Calculated properties

r2SCAN gives LaYMgAl [Imm2] an a of 5.349 Å, a cell length b of 5.350 Å, a length of lattice vector c of 7.574 Å, a density ρ of 4.277 g/cm^3, a mean nearest-neighbour distance of 3.277 Å and a mean Mg–neighbor distance (8 nearest neighbors) of 3.277 Å.

PBEsol gives NpNi2 [#166] (uniaxial [0001] strain of +1.5%) an a of 4.848 Å, a length of lattice vector c of 12.31 Å, a density ρ of 14.10 g/cm^3, a mean nearest-neighbour distance of 2.569 Å, a shortest Ni–neighbor distance in the first coordination shell of 2.424 Å and a distance from nickel to the furthest atom in its first coordination sphere of 2.483 Å.

HSEsol gives TiOBr [Pmmn] an a of 3.468 Å, a cell length b of 3.751 Å and a length of lattice vector c of 8.827 Å. As measured, it has a = 3.487, b = 3.787, c = 8.529 Å (diffraction, on the paper's own axes).

HSE06 gives ordered Mg0.25Hg0.5Zn0.25Te [#25] an a of 4.548 Å, a cell length b of 9.124 Å, a length of lattice vector c of 6.411 Å, a density ρ of 6.251 g/cm^3, a mean nearest-neighbour distance of 2.739 Å and a shortest Te–neighbor distance in the first coordination shell of 2.666 Å.

r2SCAN predicts that Zr substituting for W in hexagonal WSi2 [P6222] (11.1% Zr) has an a of 4.651 Å, a length of lattice vector c of 6.566 Å, a mean dopant–neighbour distance over the 10 closest atoms of 2.674 Å and an atomic volume change ΔΩ/Ω0 of 2.200 %.

r2SCAN predicts that AuVS2 [R-3m] (at 20 GPa) has an a of 3.009 Å, a length of lattice vector c of 22.41 Å, a density ρ of 8.846 g/cm^3, a mean nearest-neighbour distance of 2.269 Å, a shortest V–neighbor distance in the first coordination shell of 2.264 Å and a distance from vanadium to the furthest atom in its first coordination sphere of 2.264 Å.

r2SCAN gives ordered Ba0.25Ca0.75Pd2 [#156] an a of 5.481 Å and a length of lattice vector c of 9.022 Å.

HSE06 gives ordered Cs0.5Rb0.5ZnP [#164] an a of 4.121 Å, a length of lattice vector c of 11.28 Å, a density ρ of 4.114 g/cm^3, a mean nearest-neighbour distance of 2.816 Å and a shortest interatomic contact of 2.379 Å.

r2SCAN predicts that ordered Cd0.625Hg0.375Se0.75Te0.25 [#160] (uniaxial [1-100] strain of -0.75%) has an a of 4.408 Å, a length of lattice vector c of 86.71 Å, a density ρ of 6.426 g/cm^3, a mean nearest-neighbour distance of 2.688 Å, a distance from tellurium to the furthest atom in its first coordination sphere of 2.836 Å and a mean lateral strain ε_lat of 0.278 %.

r2SCAN+rVV10 predicts that PbCdSe2 [#38] has an a of 4.272 Å, a cell length b of 4.082 Å, a length of lattice vector c of 12.12 Å, a density ρ of 7.501 g/cm^3 and a mean nearest-neighbour distance of 2.800 Å.

HSE06 predicts that Cs4AuHCl2 [#10] (uniaxial [010] strain of +1.5%) has an a of 8.608 Å, a cell length b of 5.043 Å, a length of lattice vector c of 8.600 Å, a density ρ of 3.781 g/cm^3, a mean nearest-neighbour distance of 3.478 Å and a shortest Au–neighbor distance in the first coordination shell of 3.578 Å.

r2SCAN predicts that ordered Cd0.75Zn0.25S0.25Te0.75 [#38] has an a of 4.409 Å, a cell length b of 8.949 Å, a length of lattice vector c of 12.54 Å, a density ρ of 5.487 g/cm^3, a mean nearest-neighbour distance of 2.648 Å and a mean Cd–neighbor distance (4 nearest neighbors) of 2.765 Å.

r2SCAN predicts that Ge_Sb (site 1 of 3) in Ga7As4Sb3 [#1] (substituted fraction x = 1/6) has an a of 4.102 Å, a cell length b of 5.848 Å, a length of lattice vector c of 14.91 Å, a mean dopant–neighbour distance over the 4 closest atoms of 2.444 Å and an atomic volume change ΔΩ/Ω0 of -1.668 %.

r2SCAN gives In_Ga (site 3 of 4) in Ga4B3As7 [#8] (substituted fraction x = 1/12) an a of 6.510 Å, a cell length b of 3.759 Å, a length of lattice vector c of 21.91 Å, a mean dopant–neighbour distance over the 4 closest atoms of 2.517 Å and an atomic volume change ΔΩ/Ω0 of 1.346 %.

HSE06+D3 gives C10H8Br2F2Sb2Pt [#2] an a of 4.006 Å, a cell length b of 8.836 Å, a length of lattice vector c of 10.05 Å, a density ρ of 3.614 g/cm^3, a mean nearest-neighbour distance of 1.355 Å and a shortest C–neighbor distance in the first coordination shell of 1.080 Å.

rev-vdW-DF2 predicts that ordered Mg0.75Cd0.25 [#194] has an a of 6.267 Å and a length of lattice vector c of 5.073 Å. In the lab, Mg0.75Cd0.25 (P63/mmc) shows a = 6.26, c = 5.07 Å (D0_19, phase below 160 °C).

PBEsol predicts that CoPd3 [P4/mmm] (+1% biaxial strain in the (001) plane) has an a of 2.723 Å, a length of lattice vector c of 7.414 Å, a density ρ of 11.42 g/cm^3, a mean nearest-neighbour distance of 2.612 Å, a shortest Co–neighbor distance in the first coordination shell of 2.575 Å and a distance from cobalt to the furthest atom in its first coordination sphere of 2.723 Å.

HSEsol gives Rh an a of 3.749 Å. Measurements on it find a = 3.82 Å (fcc).

HSE06 gives Heusler Cu2MnIn an a of 6.277 Å. When Cu2MnIn (Fm-3m) is measured, a = 6.206 Å (L21, 298 K).

HSE06 gives tetragonal SrTiO3 ((110) biaxial strain, ε = -0.75%) an a of 5.503 Å, a length of lattice vector c of 7.741 Å, a density ρ of 5.199 g/cm^3, a mean nearest-neighbour distance of 2.091 Å, a shortest O–neighbor distance in the first coordination shell of 1.934 Å and a distance from oxygen to the furthest atom in its first coordination sphere of 1.959 Å. As measured, unstrained SrTiO3 (I4/mcm) has a = 5.511, c = 7.796 Å (diffraction). As measured, unstrained SrTiO3 (tausonite, cubic perovskite, Pm-3m) has a density of 5.12 g/cm³.

r2SCAN predicts that Cd4P7Te [#1] (intermediate pair) has an a of 7.744 Å, a cell length b of 7.568 Å, a length of lattice vector c of 10.30 Å and a shortest Te–Te distance of 3.776 Å.

r2SCAN+rVV10 predicts that As2Se3 [#12] has an a of 13.69 Å, a cell length b of 3.735 Å and a length of lattice vector c of 9.491 Å. As measured, it has a = 13.37, b = 3.73, c = 9.31 Å (powder, diffraction, on the paper's own axes).

r2SCAN gives Mg7YZn5 [#5] an a of 10.90 Å, a cell length b of 9.648 Å and a length of lattice vector c of 5.378 Å.

r2SCAN gives Cd2Hg3Se2TeS2 [Pm] (at 3 GPa) an a of 7.400 Å, a cell length b of 4.272 Å, a length of lattice vector c of 17.45 Å, a density ρ of 7.148 g/cm^3, a mean nearest-neighbour distance of 2.555 Å and a shortest Te–neighbor distance in the first coordination shell of 2.730 Å.

r2SCANh gives InBr [#63] an a of 4.558 Å, a cell length b of 12.500 Å and a length of lattice vector c of 4.610 Å. Experiment gives it a = 4.46, b = 12.39, c = 4.73 Å (diffraction, on the paper's own axes).

r2SCAN predicts that Sb2Al3N5 [#119] (at p = 3 GPa) has an a of 3.148 Å, a length of lattice vector c of 25.57 Å, a density ρ of 5.171 g/cm^3, a mean nearest-neighbour distance of 2.000 Å and an average of the 4 shortest interatomic distances from the N site of 2.039 Å.

r2SCAN predicts that CsTcF6 [R-3m] (-3% biaxial strain in the (0001) plane) has an a of 5.468 Å, a length of lattice vector c of 16.15 Å, a density ρ of 4.108 g/cm^3, a mean nearest-neighbour distance of 2.037 Å, a shortest F–neighbor distance in the first coordination shell of 1.876 Å and a distance from fluorine to the furthest atom in its first coordination sphere of 1.876 Å.

r2SCAN predicts that Sc4Co2NiZn [#166] has an a of 4.476 Å, a length of lattice vector c of 21.98 Å, a density ρ of 5.510 g/cm^3, a mean nearest-neighbour distance of 2.695 Å, a shortest Ni–neighbor distance in the first coordination shell of 2.678 Å and a distance from nickel to the furthest atom in its first coordination sphere of 2.723 Å.

r2SCAN+D3(BJ) predicts that TaNbSe [#129] has an a of 3.371 Å, a length of lattice vector c of 9.840 Å, a density ρ of 10.48 g/cm^3, a mean nearest-neighbour distance of 2.707 Å, a mean Ta–neighbor distance (13 nearest neighbors) of 3.007 Å and a mean Nb–neighbor distance (13 nearest neighbors) of 2.993 Å.

r2SCAN gives ordered Mg0.25Hg0.5Zn0.25S [#160] an a of 4.040 Å and a length of lattice vector c of 39.82 Å.

HSE06+D3 gives CSe2 [Pnma] an a of 9.280 Å, a cell length b of 7.162 Å, a length of lattice vector c of 6.049 Å, a density ρ of 2.808 g/cm^3, a mean nearest-neighbour distance of 1.688 Å and a shortest C–neighbor distance in the first coordination shell of 1.688 Å.

r2SCAN+D3(BJ) gives C6H2Br2N2O [#19] an a of 4.091 Å, a cell length b of 6.573 Å, a length of lattice vector c of 27.14 Å, a density ρ of 2.530 g/cm^3, a mean nearest-neighbour distance of 1.342 Å and a shortest N–neighbor distance in the first coordination shell of 1.317 Å. Measurements on it find a = 4.098, b = 6.553, c = 26.857 Å (200 K, diffraction, on the paper's own axes).